formula & symmetry & system & theory & remark & result & lab value \\
\hline
SrMnCl4 & P2/m & spins parallel & HSE06 & - & largest local magnetic moment (spin contribution) 4.589 μB & - \\
triclinic SrRh₂(P₂O₇)₂ & P1̄, #2 & holes & HSE06 with spin–orbit coupling & - & Seebeck coefficient (1e+18 cm⁻³ doping, 300 K) 678 μV K⁻¹; Seebeck coefficient (1e+19 cm⁻³ doping, 300 K) 480 μV K⁻¹; Seebeck coefficient (1e+20 cm⁻³ doping, 300 K) 282 μV K⁻¹; Seebeck coefficient (1e+21 cm⁻³ doping, 300 K) 90 μV K⁻¹ & - \\
magnesiochromite (magnesium chromite) & - & - & r²SCAN0 & - & calculated bandgap 6.33 eV & MgCr2O4 (Fd-3m): band gap 3.1 eV (nanostructure) \\
AlTe & R-3m & - & r²SCAN+rVV10 & - & calculated minimum direct energy gap 1.986 eV & - \\
monoclinic SrCuTeO₅ & C2/c, #15 & - & HSE06 & - & calculated min. direct gap 3.25 eV; calculated band gap including spin-orbit coupling 3.16 eV & - \\
hexagonal LaCuO₂ & P6₃/mmc, #194 & - & HSE06 & - & E_f -2.49 eV per atom & - \\
orthorhombic Cd₂GeP₄(101) surface & Pnma, #62 & 2 Cd termination above P, from the bulk band edges & HSE06 & - & surface electron affinity (EA) 3.67 eV & - \\
monoclinic Na₂YPaSe₄ & P2/m, #10 & - & r²SCAN+rVV10 & - & total magnetic moment per atom 0.00 Bohr magnetons per atom & - \\
open-framework elemental silicon (Si24) & Cmcm, #63 & ε_[010] = +0.8%, uniaxial & spline MEAM (force field) & - & strain energy per atom 0.513 meV atom⁻¹; stress along the uniaxial loading direction (positive for tension) 0.726 GPa & - \\
triclinic SrPdVO₅ & P1̄, #2 & for T = 600 K & r2SCAN & - & phonon thermal conductivity in the a direction inside one 100 nm grain 1.6 W m-1 K-1; b-axis κph within one 100 nm crystallite 1.7 W m-1 K-1; single-grain lattice thermal conductivity κl (c axis, 100 nm grain) 2.6 W m-1 K-1 & - \\
YbOs2 & P63/mmc & - & r2SCAN & - & DOS at EF with SOC 2.04 per eV per atom & - \\
CaSi on amorphous HfSiO4 & - & - & r2SCAN & a learned potential made the glass; this method failed a lab check: effective work function on HfO₂ & Φm,eff 3.68 eV & - \\
monoclinic Er₂Mo₃Si₄ & P2₁/c, #14 & - & r2SCAN & - & mean Bader basin volume V_Bader of Er 14.6 Å^3; mean Bader basin volume V_Bader of Mo 16.6 Å^3; mean Bader basin volume V_Bader of Si 17.4 Å^3 & - \\
monoclinic LiBa₂B₅O₁₀ & P2₁/m, #11 & electrons & r²SCAN with spin–orbit coupling & - & peak relaxation-time-normalized power factor at 300 K 3.6 ×10¹⁰ W/(m K² s); peak relaxation-time-normalized power factor at 600 K 10 ×10¹⁰ W/(m K² s); peak relaxation-time-normalized power factor at 900 K 18 ×10¹⁰ W/(m K² s) & - \\
Sr6N3H2I & P-3m1 & - & r2SCAN & - & formation energy relative to the convex hull 11 meV atom⁻¹; cohesive energy of the solid 3.52 eV per atom; theoretical density 4.35 g/cm3; SOC-corrected formation energy -0.931 eV per atom & - \\
monoclinic HfO2 & P21/c & S on O's site next to interstitial N & HSE06 & S_O–N_i(+5) can rearrange into a lower defect; S_O–N_i(+5) may not be converged; S_O–N_i can rearrange into a lower defect; a level of S_O–N_i may be missing & defect magnetic moment μ in the q = +5 state 0 μB & - \\